Calculated properties

Task: estimate the MACE-MPA-0 (machine-learned potential) result for Au3Zn (P6_3/mmc, No. 194).
Answer: mean atomic volume 17.2 A^3/atom
In experiments on Au3Zn (Cmce), the volume is 16.26 Å³/atom (diffraction).

Task: estimate the HSE06 result for Hf2ON2 (P1, No. 1).
Answer: mean atomic volume 12.7 A^3/atom

Task: estimate the PET-OMAD-S (machine-learned potential) result for Sc2PdCu (P4/mmm, No. 123).
Answer: mean atomic volume 17.0 A^3/atom

Q: What does r²SCAN give for alumina (Al2O3) (P2_1/m, No. 11)?
A: The mean atomic volume is 10.2 A^3/atom.
Experimentally, Al2O3 (R-3c) has a volume of 8.49 Å³/atom (298 K, diffraction).

Q: What does PET-OMat-S (machine-learned potential) give for Ga7As6Sb (R3m, No. 160) (+2% (0001) biaxial strain)?
A: The mean atomic volume is 25.5 A^3/atom.

Task: estimate the r²SCAN result for YbZnSn (P6_3mc, No. 186).
Answer: mean atomic volume 22.8 A^3/atom
Experimentally, it has a volume of 23.32 Å³/atom (diffraction).

Q: What does r2SCAN+rVV10 give for GaSnS3 (P-31m, No. 162)?
A: The mean atomic volume is 22.5 A^3/atom.

Task: estimate the r²SCAN result for Co3Ni12Ga (P4/mmm, No. 123).
Answer: mean atomic volume 10.7 A^3/atom

Q: What does r²SCAN give for TiTa2Be9 (R-3m)?
A: The mean atomic volume is 10.4 A^3/atom.

Task: estimate the r²SCAN result for SrZr(PO4)2 (P-1, No. 2).
Answer: mean atomic volume 13.1 A^3/atom

Task: estimate the TM result for PdIn (Pm-3m, No. 221) (+1% (111) biaxial strain).
Answer: mean atomic volume 17.4 A^3/atom

Task: estimate the r²SCAN result for Eu2IrGa3 (P63/mmc).
Answer: mean atomic volume 19.8 A^3/atom
In the lab, it shows a volume of 20.23 Å³/atom (293 K, diffraction).